Crystal, Space group, Case, measured, Theory, Remark, Result
K2B4O7, P-1, -, volume = 11.92 Å³/atom (diffraction), B3LYP, -, average volume per atom 12.4 Å3/atom
O0.625Al0.25Si0.125 glass, -, "substitutional Cu impurity at the Al site (Cu_Al), mean over sites", -, r2SCAN, the same calculation in HSE06 failed its lab check; a learned potential made the glass, E(+/0) - E_VBM -0.16 eV; E(0/−) - E_VBM 0.94 eV; E(−/2−) - E_VBM 3.32 eV
LiGaSTe, Cc, -, -, HSE06, -, lowest optical phonon frequency at Γ (imaginary shown as negative) 68.66 cm^-1
Pt8Zn2Al, C2/m, -, -, r2SCAN, -, principal EFG component Vzz at the Zn site -2.39 ×10²¹ V/m²; asymmetry parameter η of the Zn EFG tensor 0.34; Zn quadrupolar coupling magnitude 7.04 MHz; maximum zinc nuclear quadrupole resonance (NQR) frequency 2.07 MHz; principal EFG component Vzz at the Al site -1.15 ×10²¹ V/m²; asymmetry parameter η of the Al EFG tensor 0.79
CuSi3, C2/m, -, -, r2SCAN, -, average volume per atom 17.6 Å3/atom
Tl4Ni7(PO4)6, Cm, -, -, r2SCAN+U, -, magnitude of the Ni spin magnetic moment with spin-orbit coupling 1.72 μB
CuInGeS4, I-4, -, -, r2SCAN, -, Bader volume averaged over Cu sites 14.2 Å^3; Bader volume averaged over In sites 18.8 Å^3; Bader volume averaged over Ge sites 13.0 Å^3; Bader volume averaged over S sites 27.7 Å^3
NaSb, P21/c, -, -, r2SCAN with spin–orbit coupling, "The undoped crystal's own electrons and holes change the coefficient by 10 μV/K or more up to 10¹⁸ per cm³ at 600 K and up to 10¹⁹ at 900 K, and the second set's often at heavier doping and lower temperature too. Those values, of which some even have their sign reversed, hang on the gap, and on giving electrons and holes the same relaxation time. r2SCAN usually makes a gap too narrow. HSE06 gives these bands a gap of 0.89 eV", undoped electrical conductivity over relaxation time at 600 K 0.0087 ×10¹⁸ per Ω m s; undoped electrical conductivity over relaxation time at 900 K 0.14 ×10¹⁸ per Ω m s